LaIrGe3 (I4mm, tetragonal)
functional: r²SCAN
electron-phonon resistivity at 300 K: 26 μΩ-cm

CaPdAl (Pbcm, orthorhombic)
functional: r²SCAN
electron-phonon resistivity at 300 K: 19 μΩ-cm

LaIr2GeSi (I4mm, tetragonal)
functional: r²SCAN
electron-phonon resistivity at 300 K: 17 μΩ-cm

hexagonal close-packed Re
functional: PBEsol with spin–orbit coupling
electron-phonon resistivity at 300 K: 14 μΩ-cm
observed: resistivity 17.2 μΩ cm (polycrystal, 273 K, handbook value)

HoVB4 (Pbam, orthorhombic)
functional: GGA-PBEsol
electron-phonon resistivity at 300 K: 40 μΩ-cm